Crystal, Space group, Case, Functional, Remark, Result, experiment
Ac1 Br1 I2, Cmcm, -, r2SCAN+rVV10 shifted to the HSE06 gap, -, static refractive index n(0) 2.09; optical permittivity ε_opt 4.37; index of refraction n for 589 nm light 2.16; optical birefringence (λ → ∞) 0.103; optical birefringence at 589 nm 0.121; V_d 22, -
Mg1 Sn5 Te6, C2/m, "V_Te center, Wyckoff 8j, x = 0.24, y = 0.16, z = 0.24", r2SCAN+rVV10 with HSE06 band edges, -, unpaired-electron count n_unp at a net charge of +2 0.00; unpaired-electron count n_unp at a net charge of +1 1, -
F11 In2 Zr1, Ibam, -, DFT-r2SCAN, -, fully spin-polarised energy range at the top of the valence band 0.04 eV; energy of the other spin channel's band edge above the conduction band minimum 4.39 eV, -
I1 Mg1 N1 Zn1, Pnma, -, DFT-HSE06, -, computed E_gap 3.62 eV, -
Ba5 Ir2 O9, P321, -, DFT-r2SCAN, signs depend on the cell's orientation, piezoelectric coefficient d11 -0.6 pC/N; piezoelectric coefficient d14 0.3 pC/N, -
ZrPd, Cmcm, -, DFT-PBEsol, -, ΔE_f -0.67 eV atom⁻¹, ZrPd (Cm): formation enthalpy -122.6 kJ/mol (high-temperature mixing calorimetry at 1400 K)
Li2 Na1 P1, Fm-3m, -, r2SCAN+rVV10, -, bulk modulus 42 GPa, -
BaAg2S2, P-3m1, "Ba vacancy, in the growth that favours it most", r2SCAN with HSE06 band edges, further charges may be stable, formation energy E_f of the defect with charge -2 for a Fermi level at the top of the valence band 2.77 eV, -
Ga2 La1 Mg2, I4/mmm, -, DFT-r2SCAN, -, ΔE_f -0.52 eV atom⁻¹, -
Mg4AgZn, I422, (111) surface, DFT-r2SCAN, -, specific surface energy 0.93 J m⁻², -
Ba1 Ir1 Si1, Cmce, -, DFT-r2SCAN, -, "ε″ (interband, 0.5 eV) 37; ε″ (interband, 0.75 eV) 31; ε″ (interband, 1 eV) 20; ε″ (interband, 1.25 eV) 13; ε″ (interband, 1.5 eV) 10; ε″ (interband, 2 eV) 8.4", -
V2MoCr, Fm-3m, -, DFT-r2SCAN, -, lowest optical-branch frequency at the BZ center (negative for an imaginary mode) 242.2 cm^-1, -